When BaBiO3 (C2/m) is measured, the volume is 16.42 Å³/atom (diffraction).
Task: estimate the DFT-r2SCAN result for trigonal BaBiO3 (P-3).
Answer: volume 19.6 Å³/atom

Q: What does r2SCAN+DMFT at 780 K with U = 8.5 eV, J = 0.99 eV and a fixed double counting, paramagnetic give for hexagonal CMn5Si3 (P6_3/mcm) (u: 8.5, j: 0.99, double counting: fixed, bands: r2scan, kelvin: 780)?
A: The paramagnet's gap by DMFT is 0.0 eV.

Task: estimate the r2SCAN+U result for monoclinic CoGeLa2O6 (P2_1/c).
Answer: field gradient Vzz (La) -11.0 ×10²¹ V/m², field gradient's asymmetry (La) 0.26, quadrupole coupling size (La) 54.8 MHz, highest NQR line (La) 11.7 MHz, field gradient Vzz (Co) 10.2 ×10²¹ V/m² and field gradient's asymmetry (Co) 0.16

Q: What does r2SCAN+U give for Fr2RbCeCl6 (Fm-3m)?
A: The electrons per atom (filled shells, Rb 4p) is 6.0, the band centre from the valence band top (filled shells, Rb 4p) is -10.36 eV, the electrons per atom (filled shells, Ce 5d) is 1.6, the electrons per atom (filled shells, Ce 4f) is 1.2, the band centre from the valence band top (filled shells, Ce 4f) is -0.27 eV and the electrons per atom (filled shells, Cl 3p) is 5.6.

Q: What does DFT-r2SCAN give for orthorhombic Ge2Li2O5 (Ccc2)?
A: The mean Bader charge (Li) is 0.90 e, the mean Bader charge (Ge) is 2.50 e and the mean Bader charge (O) is -1.36 e.

Task: estimate the the study of a defect (r2SCAN, against HSE06's band edges) result for a magnesium interstitial defect in monoclinic Cu2GeS3.
Answer: defect's formation energy in mid-gap, under the growth that favours it 2.84 eV and interstitial's formation energy in mid-gap, from its element -0.05 eV

Q: What does r2SCAN+rVV10 give for monoclinic AsBaGa2 (Cm)?
A: The band centre from the Fermi level (filled shells, As 4s) is -10.78 eV, the electrons per atom (filled shells, As 4p) is 4.0 and the band centre from the Fermi level (filled shells, As 4p) is -2.85 eV.

Task: estimate the DFT-HSE06 result for the P 2p3/2 core level of triclinic BaMn2O14P4 (P-1).
Answer: binding energy from the valence band top 130.69 eV

Q: What does rVV10 give for orthorhombic As4Se3 (Pnma)?
A: The lowest optical phonon at the zone centre (negative if imaginary) is 16.52 cm⁻¹.

Q: What does DFT-r2SCAN give for tetragonal F8NpRb2 (I4/mmm)?
A: The energy above hull is 0.0 meV/atom, the cohesive energy is 4.37 eV/atom, the density is 3.85 g/cm³ and the formation energy with spin-orbit coupling is -3.228 eV/atom.

Q: What does DFT-r2SCAN give for KNa2NpO4 (Fmmm)?
A: The energy above hull is 18 meV/atom, the cohesive energy is 4.84 eV/atom, the density is 5.62 g/cm³ and the formation energy with spin-orbit coupling is -2.516 eV/atom.

Q: What does DFT-r2SCAN give for Mg6Ag5In (Immm)?
A: The unscreened plasma energy of free electrons is 7.07 eV, the least unscreened plasma energy over polarisations is 6.69 eV, the lowest plasmon is 8.88 eV, the plasmonic quality −ε1/ε2 at 633 nm is 1.1, the sunlight absorbed by an opaque piece is 19 % and the daylight through a 10 nm film is 19 %.

Task: estimate the DFT-r2SCAN result for tetragonal ordered W0.8Mo0.2 (I4/m).
Answer: bulk modulus 311 GPa

Task: estimate the DFT-r2SCAN result for orthorhombic BaGe2Rh3 (Imma).
Answer: field gradient Vzz (Ba) 17.6 ×10²¹ V/m², field gradient's asymmetry (Ba) 0.05, quadrupole coupling size (Ba) 100 MHz, highest NQR line (Ba) 50.1 MHz, field gradient Vzz (Ge) -7.83 ×10²¹ V/m² and field gradient's asymmetry (Ge) 0.65

When Br3CsPb (orthorhombic, Pnma) is measured, the density is 4.86 g/cm³.
Q: What does r2SCAN+rVV10 give for beta-Br3CsPb?
A: The energy above hull is 19 meV/atom, the cohesive energy is 3.14 eV/atom, the density is 4.87 g/cm³ and the formation energy with spin-orbit coupling is -1.416 eV/atom.

Q: What does DFT-r2SCAN give for tetragonal CaNi2Si2 (I4/mmm)?
A: The mean Bader basin volume (Ca) is 12.4 Å³, the mean Bader basin volume (Ni) is 14.7 Å³ and the mean Bader basin volume (Si) is 16.9 Å³.